DFT results

Q: What does r2SCAN meta-GGA give for tetragonal La5Ge2Te [#140]?
A: The magnetic moment is 0.36 Bohr magnetons per atom.

Q: What does r2SCAN meta-GGA give for cubic MnCo [#221]?
A: The site magnetic moment (max.) is 3.02 μ_B, the saturation magnetization is 2.05 T, the absolute spin polarisation at the Fermi level is 85 % and the energy of the lowest non-ferromagnetic order relative to the ferromagnetic state is 47.8 meV per magnetic atom.

Task: estimate the r2SCAN meta-GGA result for KCu3ZnAs2 [P2/m].
Answer: computed E_gap 0.00 eV

Q: What does r2SCAN meta-GGA give for trigonal Hf10Ge7 [#162]?
A: The abs. cross section per particle volume (small sphere in water, 400–700 nm) is 13 μm²/μm³ and the abs. cross section per particle volume (small sphere in water, 700–1350 nm) is 6.1 μm²/μm³.

Task: estimate the HSE06 hybrid DFT result for monoclinic ordered MgSnP0.5As1.5 [#5].
Answer: computed E_gap 1.45 eV

Task: estimate the r²SCAN+rVV10 result for monoclinic C18H10Cd2N4O12 [#12].
Answer: ∂Eg/∂p -70.1 meV/GPa, computed band gap volume deformation potential 2.05 eV, computed V(∂Eg^dir/∂V) 1.91 eV and inverse volume compressibility 29.2 GPa

Q: What does r2SCAN meta-GGA give for rhombohedral Ti5CO2N2 [#166]?
A: The absorptive part of the interband relative permittivity at 3 eV is 3.0 and the absorptive part of the interband relative permittivity at 5 eV is 5.4.

Q: What does DFT (PBEsol) give for rhombohedral MgZn6Te7 [#160]?
A: The ΔEf is -0.45 eV atom⁻¹.

Task: estimate the r2SCAN meta-GGA result for tetragonal Ti2TaCu [#123].
Answer: L* 79, color coordinate a* 6, CIELAB b* (+ yellow, − blue) 4 and CIELAB chroma C* 8

Task: estimate the HSE06 hybrid DFT result for a trigonal ordered ZnSe0.5S0.5(01-12) slab [#156] (a half-occupied layer of Zn termination above S, from the bulk band edges).
Answer: CBM depth below vacuum 3.69 eV

Q: What does r²SCAN and r²SCAN+rVV10 give for Au2(SeO3)2(SeO4) [Cmc21] (remark: signs depend on the cell's orientation)?
A: The optical-phonon contribution to the Pockels tensor element r33 is 1.42 pm/V, the optical-phonon contribution to the Pockels tensor element r13 is -0.32 pm/V, the optical-phonon contribution to the Pockels tensor element r23 is 0.93 pm/V, the optical-phonon contribution to the Pockels tensor element r42 is 0.72 pm/V and the optical-phonon contribution to the Pockels tensor element r51 is 0.78 pm/V.

Task: estimate the r²SCAN+U result for monoclinic Ca5FeO6 [#12].
Answer: b-axis hole mass mh,b 12 m0 and hole effective mass along a 41 m0

Q: What does r2SCAN meta-GGA give for hexagonal BaZr3N4 [#194]?
A: The electric field gradient Vzz at Ba is -36.2 ×10²¹ V/m², the Ba quadrupolar asymmetry parameter ηQ is 0.00, the magnitude of e²qQ/h at the Ba site is 206 MHz and the maximum barium nuclear quadrupole resonance (NQR) frequency is 103 MHz.

Task: estimate the r²SCAN+rVV10 with HSE06 band edges result for a NiAs-type RhTe(10-10)/cubic C(110) stack (remark: this method failed a lab check: a barrier's change between two metals on one substrate).
Answer: electron injection barrier 4.02 eV and hole injection barrier 1.28 eV

Q: What does r2SCAN meta-GGA give for a monoclinic indium orthoniobate(001) slab [#12] (O termination above O and InO)?
A: The mean of the two principal surface stresses (tension positive) is 3.3 N/m.

Task: estimate the r²SCAN+rVV10 result for rhombohedral La8NSe4S3 [#166].
Answer: N(EF) 0.45 per eV per atom

Q: What does r2SCAN meta-GGA give for tetragonal ScZr2Sn2 [#127]?
A: The Sn 5p electron count per atom (filled states) is 3.0 and the centroid of the occupied Sn 5p PDOS (EF = 0) is -2.71 eV.

Q: What does r2SCAN meta-GGA give for hexagonal ordered Y2CTe0.5Se0.5 [#187]?
A: The N(EF) is 0.10 per eV per atom.

Q: What does r2SCAN meta-GGA give for a monoclinic Mg3AuGa3(111) slab [#12]?
A: The vacuum work function is 3.71 eV.

Task: estimate the rVV10 result for CdCl2-type anhydrous magnesium chloride (applied [1-100]–[11-20] shear of +5.4%).
Answer: minimum optical phonon frequency ω_min at the Γ point (imaginary modes negative) 146.3 1/cm

Q: What does r2SCAN meta-GGA give for orthorhombic Y2NiZn3 [#25]?
A: The unscreened intraband plasma energy is 4.67 eV, the minimum unscreened plasma energy over polarizations is 4.20 eV, the first (lowest) plasmon energy is 13.19 eV, the −ε1/ε2 at 633 nm is 0.91, the solar absorptance αs (opaque) is 30 % and the visible light transmission (VLT) through a 10 nm film is 39 %.

Q: What does r2SCAN meta-GGA give for TaMnB [Pmma]?
A: The magnetic moment is 0.10 Bohr magnetons per atom.

Task: estimate the r2SCAN meta-GGA result for tetragonal Ba2PdAu4Ga3 [#115].
Answer: R at λ = 450 nm 59 %, R at λ = 550 nm 58 %, R at λ = 633 nm 62 % and R at λ = 650 nm 62 %

Q: What does SCAN give for orthorhombic FeCoNiPt [#25] (1/1 superlattice)?
A: The magnetic moment is 1.54 Bohr magnetons per atom.
In the lab, FeCoNiPt (alloy, Fm-3m) shows a saturation moment per atom of 1.452 μB (50 K, isothermal magnetization).